First-principles data

K2WSe4 [Pnma] was studied in HSE, where its calculated electronic band gap equals 1.81 eV. Within GGA-PBEsol, B3 AlAs (-0.75% biaxial strain parallel to (001)) is found to have a lowest optical phonon frequency at Γ (imaginary shown as negative) of 355.9 cm⁻¹, an average κ_L at 300 K of 73.30 W m-1 K-1, a phonon thermal conductivity κ_ph in the plane normal to c at 300 K of 72.66 W m-1 K-1, a c-axis phonon thermal conductivity κ_ph at T = 300 K of 74.57 W m-1 K-1 and a mean phonon thermal conductivity κ_ph at 300 K, excluding phonon-isotope scattering of 73.30 W m-1 K-1. Experiment gives unstrained AlAs (F-43m) a thermal conductivity of 91 W/(m K) (300 K, handbook value), a thermal conductivity of 0.9 W/(cm K) (300 K, lattice part) and a thermal conductivity of 0.91 W/(cm K). Within r²SCAN, ScTc2Be9 [P63/mmc] is found to have an average volume per atom of 9.8 Å^3/atom. A neutral gallium vacancy (V_Ga) (site 1 of 3) in Ca2Au3Ga4Al [P-4m2, no. 115] (vs. pure elements, 30 atoms/cell) was studied in GGA-PBEsol, where its E_f equals 1.22 eV. The (100) surface of MgZn2S3 [Imm2] (ending in MgZn2S3 over MgZn2S3, from the bulk band edges) was studied in HSE, where its surface IP equals 6.88 eV. Within r2SCAN and r2SCAN+rVV10, SeO2 [Cc, no. 9] is found to have an ε_inf of 3.51, an ε_0 − ε_∞ of 5.05, a refractive index (RI) of 1.87, a double refraction of 0.204, a below-bandgap Fresnel reflectance of 0.092 and an electronic polarizability volume of 5.04 Å³ per formula unit. Experimentally, SeO2 (P42/mbc) has a refractive index of 1.76 (at 589 nm) and a size of the birefringence of 0.03 (at 589 nm). Eu2Ir2O7 [Fd-3m] was studied in r²SCAN, where its optical dielectric constant (real part, 633 nm) equals 2.0 and its imaginary dielectric function ε_2(633 nm) equals 0.15. SrAu5Al [I-4m2, no. 119] was studied in r²SCAN, where its interband imaginary permittivity ε″ at 3 eV equals 7.8 and its interband imaginary permittivity ε″ at 5 eV equals 5.3. Ba4Nb3O10 [I4/mmm] was studied in r²SCAN, where its net magnetization equals 0.00 μB per atom. A (010)-oriented surface of Ta10Nb3 [P-1, no. 2] (t_film = 5.4 Å) was studied in HSE, where its electronic density of states near the Fermi level (within about 0.2 eV) equals 1.126 states/eV per atom. Mo3VS6Se2 [P3m1, no. 156] was studied in optB86b-vdW, where its electronic density of states near the Fermi level (within about 0.4 eV) equals 0.184 states/eV per atom, its spin polarisation near the Fermi level equals -25.74 % and its maximum atom-resolved spin moment equals 0.771 Bohr magnetons. Zn3BeTe4 [I-42m, no. 121] was studied in r2SCAN+rVV10, where its crystallographic density D_x equals 5.59 g/cc, its energy relative to the most stable decomposition products equals 6 meV per atom and its cohesive energy equals 2.88 eV per atom. TbCuB5O10 [Ibam] was studied in r²SCAN (remark: without LO-TO splitting), where its maximum zone-center phonon frequency (no LO-TO splitting) equals 1467 cm⁻¹. Bi2Fe4O9 [Pbam, no. 55] was studied in r2SCAN+U, where its average volume per atom equals 13.7 Å^3/atom. In the lab, it shows a volume of 13.34 Å³/atom (diffraction). Within r²SCAN, ZrZnGa [P-6m2] is found to have a Zn quadrupolar coupling magnitude of 6.54 MHz, a highest nuclear quadrupole resonance frequency of zinc of 1.96 MHz, an electric field gradient V_zz at Ga of 6.21 ×10²¹ V/m², a η of the EFG at Ga of 0.00, a Ga quadrupolar coupling magnitude of 25.7 MHz and a highest nuclear quadrupole resonance frequency of gallium of 12.8 MHz. Within r2SCAN+rVV10, Ho2SiAt2 [R-3m, no. 166] is found to have a ΔE_f of -1.17 eV per atom. Within r2SCAN-L, V4GaGeC2 [P-6m2, no. 187] is found to have a ΔE_f of -0.54 eV per atom. Within r²SCAN, Ag2GaO3 [C2/m, no. 12] is found to have a largest atom-resolved magnetic moment of 0.69 Bohr magnetons, a μ_0M_s of 0.00 T and a FM stabilisation energy against the most favourable competing order of -4 meV per magnetic atom. Within r²SCAN, W2CoIr [Pmma, no. 51] (1/1 superlattice) is found to have an average bond length from Co to its 12 closest atoms of 2.688 angstrom. Within GGA-PBEsol, CaNiH3 [Pm-3m] is found to have a ρ(300 K) of 2.5 μΩ·cm. Within GGA-PBEsol, rhombohedral perovskite LaAlO3 is found to have a calculated electronic band gap of 3.95 eV. Experimentally, it has a band gap of 5.6 eV (perovskite). YScZnIn [P4/nmm] was studied in HSE, where its electronic density of states near the Fermi level (within about 0.4 eV) equals 0.485 states/eV per atom. HgCd2O3 [Immm, no. 71] was studied in r²SCAN, where its ΔE_f equals -0.91 eV per atom. Within G0W0@r2SCAN, MgSbF5 [C2/c] is found to have a quasi-particle gap from single-shot GW of 8.08 eV. Within r²SCAN, MoGaGe [P3212] is found to have an average QTAIM atomic volume of Mo of 15.7 Å³, an average QTAIM atomic volume of Ga of 13.4 Å³ and an average QTAIM atomic volume of Ge of 15.9 Å³. Within r²SCAN, 1H-CaAlSi [P-6m2, no. 187] is found to have a SC gap of 0.81 meV, a relative spread of SC gap values of 65 %, a λ_L of 62 nm, a ξ of 99 nm, a phonon-enhanced Sommerfeld coefficient of 4.2 mJ/(K² mol of formula units) and a density of states at the Fermi level for both spins of 0.32 per eV per atom. Within r²SCAN, a neutral manganese vacancy (V_Mn) (site 2 of 2) in Mn3Ge [I4/mmm, no. 139] (32-atom simulation cell, Mn-rich chemical potentials) (remark: doubtful) is found to have an E_f of 1.09 eV. Ba2P [P-3m1, no. 164] was studied in r2SCAN+rVV10, where its shear elastic modulus equals 4.5 GPa, its Young's modulus equals 12.3 GPa, its Poisson ratio equals 0.35, its crystallographic density D_x equals 3.37 g/cc, its bulk modulus −V(∂P/∂V) equals 13.4 GPa and its universal anisotropy index A^U equals 18. Substitutional hydrogen on the oxygen site (H_O) in a-HfSiNO (atomic ratio Hf:Si:N:O = 18.2:18.2:18.2:45.5) was studied in HSE (remark: this method failed its lab check in oxides; a learned potential made the glass), where its σ of ε(+1/0) − E_VBM over sites equals 0.41 eV, its σ of ε(0/-1) − E_VBM over sites equals 0.53 eV and its σ of ε(+1/-1) − E_VBM over sites equals 0.31 eV. Within PET-MAD-S 1.6 (machine-learned potential), SnGeS4 [P21] is found to have an average volume per atom of 27.4 Å^3/atom. Within DD-r2SCANH, GaAlB2As2P2 [Pm, no. 6] is found to have a calculated electronic band gap of 1.05 eV. B2 CsAu was studied in r2SCAN0, where its calculated electronic band gap equals 2.06 eV. When it is measured, the optical gap is 2.6 eV (optical absorption).